Cu4SnP10 [R3m] was studied in r2SCAN, where its frequency of the strongest Raman-active phonon equals 101 1/cm, its percent of the area under the Raman spectrum due to the strongest band equals 37, its Raman scattering efficiency S of the strongest mode equals 31000 ×10⁻⁹ per cm per sr, its spectrally integrated Raman efficiency (all bands) equals 83000 ×10⁻⁹ per cm per sr and its average electronic permittivity ε_el equals 14.31.

SrZnOS [P63mc] was studied in r2SCAN, where its frequency of the strongest Raman-active phonon equals 80 1/cm, its percent of the area under the Raman spectrum due to the strongest band equals 29, its Raman scattering efficiency S of the strongest mode equals 75 ×10⁻⁹ per cm per sr, its spectrally integrated Raman efficiency (all bands) equals 260 ×10⁻⁹ per cm per sr and its average electronic permittivity ε_el equals 4.39.

Within r2SCAN, Bi2 O1 S2 [Cmc21] is found to have a frequency of the strongest Raman-active phonon of 210 1/cm, a percent of the area under the Raman spectrum due to the strongest band of 17, a Raman scattering efficiency S of the strongest mode of 3500 ×10⁻⁹ per cm per sr, a spectrally integrated Raman efficiency (all bands) of 21000 ×10⁻⁹ per cm per sr and an average electronic permittivity ε_el of 9.94.

Sn2B2O5 [P1] was studied in r2SCAN, where its frequency of the strongest Raman-active phonon equals 201 1/cm, its percent of the area under the Raman spectrum due to the strongest band equals 8, its Raman scattering efficiency S of the strongest mode equals 110 ×10⁻⁹ per cm per sr, its spectrally integrated Raman efficiency (all bands) equals 1400 ×10⁻⁹ per cm per sr and its average electronic permittivity ε_el equals 4.29.

Within r2SCAN+rVV10 and r2SCAN, Hg1 Se3 Zn2 [Cc] is found to have a frequency of the strongest Raman-active phonon of 50 1/cm, a percent of the area under the Raman spectrum due to the strongest band of 33, a Raman scattering efficiency S of the strongest mode of 860 ×10⁻⁹ per cm per sr, a spectrally integrated Raman efficiency (all bands) of 2600 ×10⁻⁹ per cm per sr and an average electronic permittivity ε_el of 7.80.

S4 Sn1 Sr2 [Ama2] was studied in r2SCAN+rVV10 and r2SCAN, where its frequency of the strongest Raman-active phonon equals 338 1/cm, its percent of the area under the Raman spectrum due to the strongest band equals 41, its Raman scattering efficiency S of the strongest mode equals 1400 ×10⁻⁹ per cm per sr, its spectrally integrated Raman efficiency (all bands) equals 3400 ×10⁻⁹ per cm per sr and its average electronic permittivity ε_el equals 4.82.

Ag2 Se3 Si1 [Cmc21] was studied in r2SCAN+rVV10 and r2SCAN, where its frequency of the strongest Raman-active phonon equals 204 1/cm, its percent of the area under the Raman spectrum due to the strongest band equals 35, its Raman scattering efficiency S of the strongest mode equals 3600 ×10⁻⁹ per cm per sr, its spectrally integrated Raman efficiency (all bands) equals 10000 ×10⁻⁹ per cm per sr and its average electronic permittivity ε_el equals 7.59.

As2 Mg2 Zn1 [P3m1] was studied in r2SCAN, where its frequency of the strongest Raman-active phonon equals 172 1/cm, its percent of the area under the Raman spectrum due to the strongest band equals 55, its Raman scattering efficiency S of the strongest mode equals 3500 ×10⁻⁹ per cm per sr, its spectrally integrated Raman efficiency (all bands) equals 6300 ×10⁻⁹ per cm per sr and its average electronic permittivity ε_el equals 10.83.

alpha-strontium diphosphate was studied in r2SCAN, where its frequency of the strongest Raman-active phonon equals 1062 1/cm, its percent of the area under the Raman spectrum due to the strongest band equals 25, its Raman scattering efficiency S of the strongest mode equals 35 ×10⁻⁹ per cm per sr, its spectrally integrated Raman efficiency (all bands) equals 140 ×10⁻⁹ per cm per sr and its average electronic permittivity ε_el equals 2.57.

Within r2SCAN, barium zirconium borate (BaZr(BO3)2) [R-3c] is found to have a frequency of the strongest Raman-active phonon of 368 1/cm, a percent of the area under the Raman spectrum due to the strongest band of 24, a Raman scattering efficiency S of the strongest mode of 61 ×10⁻⁹ per cm per sr, a spectrally integrated Raman efficiency (all bands) of 260 ×10⁻⁹ per cm per sr and an average electronic permittivity ε_el of 3.28.

δ-gallium(II) selenide [P63mc] was studied in r2SCAN+rVV10 and r2SCAN, where its frequency of the strongest Raman-active phonon equals 135 1/cm, its percent of the area under the Raman spectrum due to the strongest band equals 75, its Raman scattering efficiency S of the strongest mode equals 3900 ×10⁻⁹ per cm per sr, its spectrally integrated Raman efficiency (all bands) equals 5200 ×10⁻⁹ per cm per sr and its average electronic permittivity ε_el equals 6.82. In experiments on GaSe (phase not stated), the electronic permittivity is 7.443 (high frequency).

MgInAlS4 [I-4] was studied in r2SCAN, where its frequency of the strongest Raman-active phonon equals 200 1/cm, its percent of the area under the Raman spectrum due to the strongest band equals 45, its Raman scattering efficiency S of the strongest mode equals 640 ×10⁻⁹ per cm per sr, its spectrally integrated Raman efficiency (all bands) equals 1400 ×10⁻⁹ per cm per sr and its average electronic permittivity ε_el equals 4.47.

Within r2SCAN, Ir1 S1 Sb1 [Pca21] is found to have a frequency of the strongest Raman-active phonon of 158 1/cm, a percent of the area under the Raman spectrum due to the strongest band of 25, a Raman scattering efficiency S of the strongest mode of 2700 ×10⁻⁹ per cm per sr, a spectrally integrated Raman efficiency (all bands) of 11000 ×10⁻⁹ per cm per sr and an average electronic permittivity ε_el of 14.31.

Within r2SCAN, strontium nitrate (Sr(NO3)2) [Fdd2] is found to have a frequency of the strongest Raman-active phonon of 1111 1/cm, a percent of the area under the Raman spectrum due to the strongest band of 23, a Raman scattering efficiency S of the strongest mode of 93 ×10⁻⁹ per cm per sr, a spectrally integrated Raman efficiency (all bands) of 410 ×10⁻⁹ per cm per sr and an average electronic permittivity ε_el of 2.46. As measured, Sr(NO3)2 (Pa-3) has an electronic permittivity of 2.46.

Within r2SCAN+rVV10 and r2SCAN, Be1 Cd3 Te4 [P-43m] is found to have a frequency of the strongest Raman-active phonon of 55 1/cm, a percent of the area under the Raman spectrum due to the strongest band of 72, a Raman scattering efficiency S of the strongest mode of 3600 ×10⁻⁹ per cm per sr, a spectrally integrated Raman efficiency (all bands) of 5100 ×10⁻⁹ per cm per sr and an average electronic permittivity ε_el of 7.42.

Within r2SCAN, BaHfS3 [Pnma] is found to have a frequency of the strongest Raman-active phonon of 140 1/cm, a percent of the area under the Raman spectrum due to the strongest band of 21, a Raman scattering efficiency S of the strongest mode of 450 ×10⁻⁹ per cm per sr, a spectrally integrated Raman efficiency (all bands) of 2200 ×10⁻⁹ per cm per sr and an average electronic permittivity ε_el of 7.61.

Ba1 Ca1 Mg1 P2 [Cmc21] was studied in r2SCAN+rVV10 and r2SCAN, where its frequency of the strongest Raman-active phonon equals 163 1/cm, its percent of the area under the Raman spectrum due to the strongest band equals 14, its Raman scattering efficiency S of the strongest mode equals 330 ×10⁻⁹ per cm per sr, its spectrally integrated Raman efficiency (all bands) equals 2400 ×10⁻⁹ per cm per sr and its average electronic permittivity ε_el equals 7.49.

Within r2SCAN+rVV10 and r2SCAN, BaGa2As2 [P21/c] is found to have a frequency of the strongest Raman-active phonon of 163 1/cm, a percent of the area under the Raman spectrum due to the strongest band of 38, a Raman scattering efficiency S of the strongest mode of 5000 ×10⁻⁹ per cm per sr, a spectrally integrated Raman efficiency (all bands) of 13000 ×10⁻⁹ per cm per sr and an average electronic permittivity ε_el of 11.51.

Bi1 La1 O8 V2 [I-4m2] was studied in r2SCAN, where its frequency of the strongest Raman-active phonon equals 363 1/cm, its percent of the area under the Raman spectrum due to the strongest band equals 28, its Raman scattering efficiency S of the strongest mode equals 560 ×10⁻⁹ per cm per sr, its spectrally integrated Raman efficiency (all bands) equals 2000 ×10⁻⁹ per cm per sr and its average electronic permittivity ε_el equals 4.59.

Within r2SCAN, anti-NiAs-type rhodium monoboride is found to have a frequency of the strongest Raman-active phonon of 211 1/cm.

10H-SiC [P3m1] was studied in r2SCAN, where its frequency of the strongest Raman-active phonon equals 788 1/cm, its percent of the area under the Raman spectrum due to the strongest band equals 34, its Raman scattering efficiency S of the strongest mode equals 52 ×10⁻⁹ per cm per sr, its spectrally integrated Raman efficiency (all bands) equals 150 ×10⁻⁹ per cm per sr and its average electronic permittivity ε_el equals 6.61. Measurements on SiC (F-43m) find an electronic permittivity of 6.52.

Within r2SCAN, HoNiSb [F-43m] is found to have a frequency of the strongest Raman-active phonon of 177 1/cm, a percent of the area under the Raman spectrum due to the strongest band of 81, a Raman scattering efficiency S of the strongest mode of 9100 ×10⁻⁹ per cm per sr, a spectrally integrated Raman efficiency (all bands) of 11000 ×10⁻⁹ per cm per sr and an average electronic permittivity ε_el of 16.69.

Within r2SCAN, Cs1 O5 Se1 V1 [P21] is found to have a frequency of the strongest Raman-active phonon of 824 1/cm, a percent of the area under the Raman spectrum due to the strongest band of 11, a Raman scattering efficiency S of the strongest mode of 130 ×10⁻⁹ per cm per sr, a spectrally integrated Raman efficiency (all bands) of 1200 ×10⁻⁹ per cm per sr and an average electronic permittivity ε_el of 3.11.

Within r2SCAN, Cd1 Mg2 S4 Zn1 [I-42m] is found to have a frequency of the strongest Raman-active phonon of 90 1/cm, a percent of the area under the Raman spectrum due to the strongest band of 43, a Raman scattering efficiency S of the strongest mode of 87 ×10⁻⁹ per cm per sr, a spectrally integrated Raman efficiency (all bands) of 210 ×10⁻⁹ per cm per sr and an average electronic permittivity ε_el of 4.54.